DFT results

With r2SCAN+rVV10, we obtain for CaCd2Sb2(0001) on top of VS4(11-1) an ideal work of separation of 0.343 J m-2, a smallest cross-interface atomic separation of 2.77 angstrom and an interfacial dipole shift of 0.0668 eV.
Calculations on Ni2SbP (Pmmn) with r2SCAN+rVV10 yield a ρ of 7.71 g/cc, an energy relative to competing phases of 61 meV per atom, an E_coh of 4.38 eV atom⁻¹ and an electronic density of states at the Fermi level N(EF) of 0.44 per eV per atom.
With r²SCAN, we obtain for Al6Ga12Zn (#148) an unscreened free-carrier plasma energy ħω_p of 6.36 eV, a lowest principal unscreened plasma frequency of 6.17 eV, an energy of the lowest plasmon mode of 14.07 eV, a plasmonic FOM (−Re ε/Im ε) at 633 nm of 1.4, a percentage of solar radiation absorbed by an opaque slab of 16 % and a luminous transmittance of a 10 nm thick film of 13 %.
Calculations on AuSc2Si2 (#12) with r²SCAN yield a modulus of elasticity in shear of 62.3 GPa, a Young's modulus (Y) of 159 GPa, a Poisson's ratio ν of 0.28, a ρ of 6.41 g/cc, an incompressibility K of 118 GPa and a universal anisotropy index A^U of 0.10.
With r2SCAN+rVV10 with HSE06 band edges, we obtain for the Sb2Te3(0001)/SrGeTeO6(11-22) heterointerface a valence band lineup (Sb2Te3 measured from SrGeTeO6) of 3.25 eV and a conduction band lineup (Sb2Te3 measured from SrGeTeO6) of -1.79 eV.
Calculations on In2S3 (#8) with HSE06+D3 yield a volume per atom of 23.2 Å3/atom. Experimentally, In2S3 (R-3c) has a volume of 21.83 Å³/atom (diffraction).
With r2SCAN+rVV10, we obtain for Br6LiPuRb2 (#14) a volume per atom of 32.7 Å3/atom.
Calculations on H in an interstitial position (H_i) in HgS2Zn (#115) (at the chemical potential limit most favorable to the defect) with r2SCAN with HSE06 band edges yield a formation energy for EF in the middle of the band gap of 0.94 eV.